Mo4Ir5Ge (space group Cmcm) by DFT-r2SCAN => volume 14.8 Å³ per atom
double perovskite Ba2MgUO6 by r2SCAN+rVV10 => volume 14.6 Å³ per atom
Pd2AuTl (space group P42/mmc) by DFT-PBEsol => volume 16.9 Å³ per atom
GdNi (space group Cmcm) by DFT-r2SCAN => volume 20.4 Å³ per atom [experiment: volume 20.66 Å³/atom (diffraction)]
Dy5Cd (space group C2/m) by DFT-r2SCAN => volume 29.8 Å³ per atom
ScGa3Se4Te2 (space group C2) by PET-OMAD-S (machine-learned potential) => volume 24.7 Å³ per atom
CuCrTe2 (space group R-3m), 2 GPa by DFT-PBEsol => volume 24.9 Å³ per atom
RbZnIn2P3 (space group Ama2) by DFT-r2SCAN => volume 26.0 Å³ per atom
PdPbF6 (space group R-3) by DFT-HSE06 (remark: doubtful: it relaxed to a cell whose proportions differ from the given one's by over 8%) => volume 17.7 Å³ per atom
HfGeSe (space group P4/nmm) by DFT-PBEsol => volume 18.3 Å³ per atom [experiment: volume 18.61 Å³/atom (diffraction)]
CsNaPH (space group P3m1), 1 GPa by SG4 => volume 24.8 Å³ per atom
RbBeP (space group Pnma) by r2SCAN+rVV10 => volume 24.2 Å³ per atom